At the GGA-PBEsol level, zinc-blende CdSe shows a volume per atom of 28.2 Å³ per atom. Experimentally, CdSe (P63mc) has a volume of 28.05 Å³/atom (diffraction).
At the HSE level, Zn2Si15P2S (space group No. 115) shows a volume per atom of 19.9 Å³ per atom.
At the r²SCAN level, K3AlGe2Ta4O17 (space group No. 12) shows a volume per atom of 11.5 Å³ per atom.
At the r²SCAN level, MgHgZnCdS4 (space group Cm) shows a volume per atom of 23.2 Å³ per atom.
According to r²SCAN, YPt2GeSi (space group No. 129) has a volume per atom of 17.8 Å³ per atom.
According to r²SCAN, Hf2ZrCo3Zn3In3 (space group No. 44) has a volume per atom of 16.0 Å³ per atom.
At the r²SCAN level, CoB (space group P63/mmc) shows a volume per atom of 8.0 Å³ per atom. When CoB (Pnma) is measured, the volume is 7.86 Å³/atom (diffraction).
According to r²SCAN, CaLaPt4 (space group No. 216) has a volume per atom of 19.3 Å³ per atom.
According to HSE, WC-type OsB has a volume per atom of 10.2 Å³ per atom.
According to r2SCAN-L, Ta (space group No. 166) has a volume per atom of 18.7 Å³ per atom. When Ta (P-421m) is measured, the volume is 18.41 Å³/atom (diffraction).
According to GGA-PBEsol, LaRuIrAsSi (space group No. 99) (superlattice period 1 + 1) has a volume per atom of 17.7 Å³ per atom.
According to r2SCAN+U, Sr6PuO8 (space group Fm-3m) has a volume per atom of 18.0 Å³ per atom.
According to mBEEF, MgZn2O3 (space group No. 44) has a volume per atom of 12.0 Å³ per atom.
According to MACE-MPA-0 (machine-learned potential), CuAlSTe (space group No. 40) has a volume per atom of 23.2 Å³ per atom.
According to r²SCAN, Ti3Cu4Al2 (space group P-3m1) has a volume per atom of 13.9 Å³ per atom.
According to HSE, Rb3As4OCl6F7 (space group No. 1) has a volume per atom of 27.7 Å³ per atom.
At the r²SCAN level, TiZnSb (space group No. 129) shows a volume per atom of 19.1 Å³ per atom.
At the PBEsol+D3(BJ)-ATM level, Rb2SeCl4IBr (space group No. 107) shows a volume per atom of 28.7 Å³ per atom.
At the r²SCAN level, ZrMoGa3 (space group Cc) (no spin) shows a volume per atom of 16.3 Å³ per atom.
According to r2SCAN+U, BaCuCrF7 (space group No. 9) has a volume per atom of 13.0 Å³ per atom.
At the r²SCAN level, CsRb5BaSi8O20 (space group No. 8) shows a volume per atom of 16.8 Å³ per atom.
According to r²SCAN, Ag5Cu2Au (space group Amm2) has a volume per atom of 16.0 Å³ per atom.
According to LDA, USi2 (space group I41/amd) has a volume per atom of 17.1 Å³ per atom. Experimentally, it has a volume of 18.14 Å³/atom (diffraction).
At the r2SCAN+rVV10 level, chalcopyrite CuInS2 (space group I-42d) shows a volume per atom of 20.9 Å³ per atom. In the lab, it shows a volume of 21.20 Å³/atom (diffraction).
According to r²SCAN, Co3N (space group No. 182) (-2.25% biaxial strain parallel to (11-20)) (remark: doubtful) has a volume per atom of 9.3 Å³ per atom.
According to r2SCAN+rVV10, Ag2HgSnS4 (space group Pmn21) has a volume per atom of 24.3 Å³ per atom.
At the r²SCAN level, Sc7Rh2Se2 (space group Imm2) shows a volume per atom of 20.2 Å³ per atom.
According to rev-vdW-DF2, Zr3Te2 (space group I4/mmm) has a volume per atom of 25.1 Å³ per atom.
According to MS-B86bl, ordered SrMg0.5Zn0.5 (space group No. 160) has a volume per atom of 40.1 Å³ per atom.
According to r2SCAN+rVV10, a configurationally random alloy of InGaSe (In content 89.6%) (space group No. 160) has a volume per atom of 28.9 Å³ per atom.
At the r²SCAN level, Lu2HfZrAuTl3 (space group No. 99) shows a volume per atom of 22.8 Å³ per atom.
According to r²SCAN, Dy12Pb4B3C (space group No. 229) has a volume per atom of 24.8 Å³ per atom.